At the r2SCAN+rVV10 with HSE06 band edges level, Se incorporated on the Cl sublattice in monoclinic CdC4N2H4Cl2 (C2/m, monoclinic) shows a zero-phonon transition energy for hole capture by the q = -1 defect of 2.45 eV, a lattice relaxation energy for hole capture by the -1 charge state of 0.49 eV, an average vibrational quantum for hole capture by a center of charge -1 of 49 meV, a lower limit of the Huang-Rhys parameter for hole capture at q = -1 of 10.1, a classical activation energy for non-radiative capture of a hole by the defect with charge -1 of 1.94 eV and a peak photon energy emitted if hole capture by the -1 charge state is radiative of 1.96 eV.

According to r2SCAN shifted to the HSE06 gap, triclinic CeHf7O16 (P-1, triclinic) has a refractive index n (λ → ∞) of 2.08, a high-frequency dielectric constant of 4.32, a refractive index n (λ = 589 nm) of 2.12, a long-wavelength birefringence of 0.065, a birefringence Δn at 589 nm of 0.070 and a V_d of 36.

According to HSE06 hybrid DFT, a Si–Mg defect pair (Si_Ga–Mg_Zn) in monoclinic InGaZnO4 (P2/m, monoclinic) (chemically ordered alloy) has an E_bind (isolated defects minus complex) for E_F at the VBM of 0.04 eV, an E_bind (isolated defects minus complex) for E_F at midgap of 0.04 eV, an E_bind (isolated defects minus complex) for E_F at the CBM of 0.04 eV and an E_bind (isolated defects minus complex) for neutral defects of 0.04 eV.

At the DFT (PBEsol) level, monoclinic Cr2Pd3Pt5 (Pm, monoclinic) (remark: not the ground state) shows a net spin moment of 0.44 μ_B/atom.

At the DFT-LDA level, monoclinic PdIn (C2/m, monoclinic) shows an electronic DOS in a window of about ±0.2 eV centered on the Fermi energy of 0.372 states/eV per atom.

According to DFT (PBEsol), tetragonal LiO4Cl (P42/nmc, tetragonal) (remark: without LO-TO splitting) has a top zone-centre optical mode of 1104 cm⁻¹.

At the HSE06 hybrid DFT level, the (101) surface of BaAu2S2 (I41/amd) (ending in half a plane of Au over BaS, from the bulk band edges) shows a surface EA of 2.48 eV.

According to r2SCAN+U, triclinic Mn7Sb(PO4)12 (P1, triclinic) has a spin polarization ratio at the Fermi level of -98 %.

At the a search for surface states (r2SCAN) level, rhombohedral Mg4CdO5 (R-3m, rhombohedral) shows a calculated part of the energy gap E_g taken up by surface states of 0.39 eV, a calculated extension of filled surface states into the gap from the valence band edge of 0.00 eV and a calculated energy depth to which empty surface states extend into the bandgap of 0.39 eV.

At the r2SCAN meta-GGA level, orthorhombic ZrO2 (Pca21, orthorhombic) (temperature: 300 K) shows a lattice thermal conductivity along the a axis of 8.2 W/mK, a κ_L,b of 7.8 W/mK and a LTC along the c-axis of 9.7 W/mK. As measured, ZrO2 (phase not stated) has a thermal conductivity of 2 W/(m K) (typical value) and a thermal conductivity of 2.1 W/(m K) (ceramic, 298 K).

According to r2SCAN+U, orthorhombic Na5CoO4 (Pbca, orthorhombic) has an average volume per atom of 13.5 Å³ per atom. As measured, it has a volume of 14.00 Å³/atom (diffraction).

At the DFT (PBEsol) level, monoclinic KEuGeS4 (P21, monoclinic) shows a net spin moment of 0.86 μ_B/atom.

At the DFT (PBEsol) level, melilite-type Ba2ZnGe2O7 (temperature: 300) shows a phonon contribution to the thermal conductivity along c at 300 K (Peierls–Boltzmann equation, GGA-PBEsol) of 1.60 W/mK.

At the r2SCAN meta-GGA level, tetragonal YScCuAg (P4mm, tetragonal) shows a ρλ along the worst axis of 20.5 ×10⁻¹⁶ Ω m².

At the optB88-vdW level, BaZnSi (P-6m2) shows an average volume per atom of 26.8 Å³ per atom. In experiments on BaZnSi (P63/mmc), the volume is 26.90 Å³/atom (diffraction).

According to rev-vdW-DF2, orthorhombic CsB3O5 (P212121, orthorhombic) has a formation energy per atom of -2.53 eV atom⁻¹.

At the r2SCAN meta-GGA level, an O monovacancy in a-O66.67Si33.33 (site mean, ε_F = ε_VBM, chemical potential taken from the total energy of the O2 molecule) (remark: the same calculation in HSE06 failed its lab check; a learned potential made the glass) shows a defect formation energy (q = +2) of 1.84 eV, a defect formation energy (q = +1) of 4.06 eV, a defect formation energy (q = 0) of 5.24 eV, a defect formation energy (q = -1) of 11.78 eV and a defect formation energy (q = -2) of 18.02 eV.

According to r2SCAN meta-GGA, a neutral Cu monovacancy in spinel Cu2GeO4 (I41/amd, tetragonal) (Cu-rich) has an energy of formation with atoms fixed at their unrelaxed positions of 3.93 eV and a ΔM_tot of 1 Bohr magnetons.

According to r2SCAN+rVV10, orthorhombic CuNi(CN)4 (Cmcm, orthorhombic) has an electron effective mass m* (in-plane) of 6.7 m0, an electron DOS mass m_de of 14 m0, a CB effective density of states at 300 K of 1.3e+21 cm⁻³, an energy difference from the first conduction band to the next with the same spin of 0.00 eV, an effective hole mass of 6.0 m0 and a density-of-states mass m_d* for holes of 15 m0.

According to r2SCAN meta-GGA, trigonal La3Al4Si6 (P-3m1, trigonal) has a Drude plasma frequency of 3.75 eV, a root-mean-square Fermi velocity of 6.03 ×10⁵ m/s, a ρλ of 22.7 ×10⁻¹⁶ Ω m², a ħω_p,min of 1.10 eV, an ω_p,max of 4.52 eV and a ρλ along the most favorable axis of 15.8 ×10⁻¹⁶ Ω m².

According to r2SCAN meta-GGA, tetragonal V3MnFe2 (P4/mmm, tetragonal) has a reflectance at 450 nm of 50 %, a reflectance at 550 nm of 48 %, a reflectance at 633 nm of 48 % and a reflectance at 650 nm of 48 %.

At the r2SCAN+U level, triclinic Mn7F18 (P-1, triclinic) shows an effective density of states at the valence band edge at 300 K of 3.8e+20 cm⁻³ and an energy separation to the next valence band of the same spin of 0.40 eV.

At the SevenNet-0 (machine-learned potential) level, tetragonal InPO4 (I-4, tetragonal) shows an isotropic shear modulus μ (Hill approximation) of 11.44 GPa, a Young's modulus (Voigt–Reuss–Hill average) of 28.40 GPa, an elastic modulus C11 of 41.04 GPa, an elastic modulus C12 of -2.70 GPa, an elastic modulus C13 of 14.84 GPa and an elastic modulus C33 of 29.27 GPa.

At the r2SCAN meta-GGA level, monoclinic LiBeN (P21/c, monoclinic) (temperature: 300 K) shows a force from third-order IFCs as % of that from second-order IFCs at classical thermal displacements of 15, a percent 4-phonon contribution to τ⁻¹ of heat-carrying phonons of 6 and a tunnelling contribution as a percentage of thermal conductivity of 3.

According to r2SCAN meta-GGA, a (0 0 1) slab of tetragonal Ho2O2Se (I4/mmm, tetragonal) (remark: may be polar) has a specific surface energy of 2.22 J m-2.

According to DD-RSH-CAM, monoclinic BeCd2SSe2 (Cm, monoclinic) has a calculated bandgap of 2.73 eV.

According to r2SCAN+rVV10, W3MoSe8 (P-6m2) has an average volume per atom of 20.7 Å³ per atom.

At the r2SCAN+rVV10 and r2SCAN level, tetragonal Bi2OS2 (P4/nmm, tetragonal) shows a band center of the strongest IR absorption of 70 cm⁻¹, an IR intensity of the most intense mode of 2734 km/mol, an infrared intensity sum of 6763 km/mol and a highest longitudinal-optic (LO) polar mode frequency of 513 cm⁻¹.

At the r2SCAN+rVV10 shifted to the HSE06 gap level, rhombohedral KNdTe2 (R-3m, rhombohedral) (remark: 4f levels left out) shows a calculated absorption onset energy minus bandgap of 0.83 eV, a lowest photon energy with direct absorption coefficient α_dir ≥ 10 μm⁻¹ of 2.82 eV, an α_direct at λ = 589 nm of 0.00 per μm and a η_max of an ideal 0.5 μm thick solar cell (direct transitions only) of 5.7 %.

At the DFT (PBEsol) level, rhombohedral SnCN2 (R-3m, rhombohedral) shows an average volume per atom of 15.8 Å³ per atom.

According to r2SCAN meta-GGA, a (0 0 1) slab of orthorhombic Sc3Cu4Si4 (Immm, orthorhombic) (top layer half a plane of Sc, then 2 Cu) has a WF of 3.57 eV.

At the r2SCAN meta-GGA level, monoclinic Sr4CaYCu4Ga2O14 (C2, monoclinic) shows an avg. Bader charge (Sr) of 1.61 e, an avg. Bader charge (Ca) of 1.58 e, an avg. Bader charge (Y) of 2.23 e, an avg. Bader charge (Cu) of 1.12 e, an avg. Bader charge (Ga) of 1.84 e and an avg. Bader charge (O) of -1.32 e.